rhombohedral ScF3 (R-3c) by r2SCAN meta-GGA -> energy above hull 0.0 meV/atom, cohesive energy 5.92 eV/atom, density 2.64 g/cm³; vs experiment: density 2.62 g/cm³; ScF3 (Pm-3m): cohesive energy 5.86 eV per atom (heats of formation)
Ga2RaGeSe6 (P1) by r2SCAN+rVV10 -> energy above hull 0.0 meV/atom, cohesive energy 3.79 eV/atom, density 5.61 g/cm³, formation energy with spin-orbit coupling -0.987 eV/atom
FeNaCsBr4 (P-1) by r2SCAN+U+rVV10 -> energy above hull 68 meV/atom, density 3.81 g/cm³
Cu2CaRb3F9 (C2) by r2SCAN+U -> energy above hull 15 meV/atom, density 4.36 g/cm³
U2RbO5F (P4/mmm) by r2SCAN+U -> energy above hull 38 meV/atom, density 6.82 g/cm³
Nb2Co2AlSb (I-42d) by r2SCAN meta-GGA -> energy above hull 40 meV/atom, cohesive energy 5.13 eV/atom, density 7.59 g/cm³, formation energy with spin-orbit coupling -0.386 eV/atom
Ni13Yb4C4 (Cmmm) by r2SCAN meta-GGA (remark: One compound that might be among its lowest competing phases, Yb11Ni60C6 (from the Materials Project, space group Im-3m, with 77 atoms in its primitive cell), went uncalculated, so the energy above the hull may be too low) -> energy above hull 8 meV/atom
Ba2Cd2As2O (P63/mmc) by r2SCAN+rVV10 -> energy above hull 0.0 meV/atom, cohesive energy 3.69 eV/atom, density 6.20 g/cm³
CaBa3Te4 (P2/c) by r2SCAN+rVV10 -> energy above hull 31 meV/atom, cohesive energy 4.40 eV/atom, density 4.95 g/cm³, formation energy with spin-orbit coupling -2.029 eV/atom
CsLiPaSe3 (Cmcm) by r2SCAN+rVV10 -> energy above hull 0.0 meV/atom, cohesive energy 4.54 eV/atom, density 5.55 g/cm³, formation energy with spin-orbit coupling -1.648 eV/atom
Al2Se5 (I4/m) by r2SCAN+rVV10 -> energy above hull 51 meV/atom, cohesive energy 3.66 eV/atom, density 4.38 g/cm³
GdK3Br6 (C2) by r2SCAN+rVV10 -> energy above hull 60 meV/atom, cohesive energy 3.61 eV/atom, density 3.24 g/cm³